{"formula": "AuBiRbCl6", "sg": "C2, #5", "xc": "HSE", "sizes of the largest moments within atomic spheres (Au) [μB]": 0.48, "sizes of the largest moments within atomic spheres (Cl) [μB]": 0.11}
{"formula": "CuAc2O4", "sg": "I4/mmm, #139", "xc": "HSE", "sizes of the largest moments within atomic spheres (Cu) [μB]": 0.68}
{"formula": "CuSO4·H2O", "sg": "P-1", "xc": "HSE", "sizes of the largest moments within atomic spheres (Cu) [μB]": 0.80}
{"formula": "W2SnMnLi4O12", "sg": "P1, #1", "xc": "HSE", "sizes of the largest moments within atomic spheres (Mn) [μB]": 2.55}
{"formula": "VMnMg2O6", "sg": "P1, #1", "xc": "HSE", "sizes of the largest moments within atomic spheres (Mn) [μB]": 3.22, "sizes of the largest moments within atomic spheres (V) [μB]": 0.13}
{"formula": "Mn2K2O3", "sg": "P21/c, #14", "xc": "HSE", "sizes of the largest moments within atomic spheres (Mn) [μB]": 3.93}
{"formula": "Ir5CuS8", "sg": "F-43m, #216", "xc": "HSE", "sizes of the largest moments within atomic spheres (Ir) [μB]": 0.89}
{"formula": "CrZnNaCl6", "sg": "P-31c, #163", "xc": "HSE", "sizes of the largest moments within atomic spheres (Cr) [μB]": 2.77}
{"formula": "ZnV2O4", "sg": "I41/a", "xc": "HSE", "sizes of the largest moments within atomic spheres (V) [μB]": 1.52, "experiment": "ZnV2O4 (Fd-3m): ordered moment 0.8 μB (for V)"}
{"formula": "ZrNiCuTe3", "sg": "C2/m, #12", "xc": "HSE", "sizes of the largest moments within atomic spheres (Ni) [μB]": 0.91}
{"formula": "VIn2F4", "sg": "Pbam, #55", "xc": "HSE", "sizes of the largest moments within atomic spheres (V) [μB]": 2.25}
{"formula": "Ti4Zn3LaO12", "sg": "Im-3, #204", "xc": "HSE", "sizes of the largest moments within atomic spheres (Ti) [μB]": 0.19}
{"formula": "PbUNbO6", "sg": "P-31c", "xc": "HSE", "sizes of the largest moments within atomic spheres (U) [μB]": 0.89}
{"formula": "VCuAgO4", "sg": "Pnma, #62", "xc": "HSE", "sizes of the largest moments within atomic spheres (Cu) [μB]": 0.75, "experiment": "ordered moment 0.13 μB (for Cu, 0.13 K, neutron powder diffraction)"}
{"formula": "VSc2ZnO6", "sg": "P1, #1", "xc": "HSE", "sizes of the largest moments within atomic spheres (V) [μB]": 0.75}
{"formula": "CuP2TeO8", "sg": "P21/m, #11", "xc": "HSE", "sizes of the largest moments within atomic spheres (Cu) [μB]": 0.78}
{"formula": "MnCdCl4", "sg": "R-3m, #166", "xc": "HSE", "sizes of the largest moments within atomic spheres (Mn) [μB]": 4.53}
{"formula": "Fe3OF7", "sg": "Cc, #9", "xc": "HSE", "sizes of the largest moments within atomic spheres (Fe) [μB]": 4.06, "sizes of the largest moments within atomic spheres (F) [μB]": 0.18, "sizes of the largest moments within atomic spheres (O) [μB]": 0.12}
{"formula": "MnFrAtO6", "sg": "P312, #149", "xc": "HSE", "sizes of the largest moments within atomic spheres (Mn) [μB]": 2.61}
{"formula": "Cr2Cs3Cl9", "sg": "P63/mmc, #194", "xc": "HSE", "sizes of the largest moments within atomic spheres (Cr) [μB]": 2.71}
{"formula": "Sn2FeF6", "sg": "P-1, #2", "xc": "HSE", "sizes of the largest moments within atomic spheres (Fe) [μB]": 3.47}
{"formula": "Tl2AgCu2F7", "sg": "I4/mmm", "xc": "HSE", "sizes of the largest moments within atomic spheres (Cu) [μB]": 0.83}
{"formula": "PtNiO4", "sg": "I41md, #109", "xc": "HSE", "sizes of the largest moments within atomic spheres (Ni) [μB]": 1.12, "sizes of the largest moments within atomic spheres (Pt) [μB]": 0.33, "sizes of the largest moments within atomic spheres (O) [μB]": 0.24}
{"formula": "HgMoCl6", "sg": "P-1", "xc": "HSE", "sizes of the largest moments within atomic spheres (Mo) [μB]": 1.36}
{"formula": "Rb2Ni3InF12", "sg": "R-3m", "xc": "HSE", "sizes of the largest moments within atomic spheres (Ni) [μB]": 1.53}
{"formula": "RbMnCr2O8", "sg": "P-1", "xc": "HSE", "sizes of the largest moments within atomic spheres (Mn) [μB]": 3.27}
{"formula": "ScCrF6", "sg": "Fm-3m", "xc": "HSE", "sizes of the largest moments within atomic spheres (Cr) [μB]": 2.43}
{"formula": "MoFeO4F", "sg": "C2/c, #15", "xc": "HSE", "sizes of the largest moments within atomic spheres (Fe) [μB]": 4.07}
{"formula": "CuSe2Br6", "sg": "P-1", "xc": "HSE", "sizes of the largest moments within atomic spheres (Cu) [μB]": 0.44}
{"formula": "Mn2NiLi2O6", "sg": "Cmce, #64", "xc": "HSE", "sizes of the largest moments within atomic spheres (Mn) [μB]": 2.64, "sizes of the largest moments within atomic spheres (Ni) [μB]": 1.67}
{"formula": "NiP3O9", "sg": "Pccn", "xc": "HSE", "sizes of the largest moments within atomic spheres (Ni) [μB]": 0.97}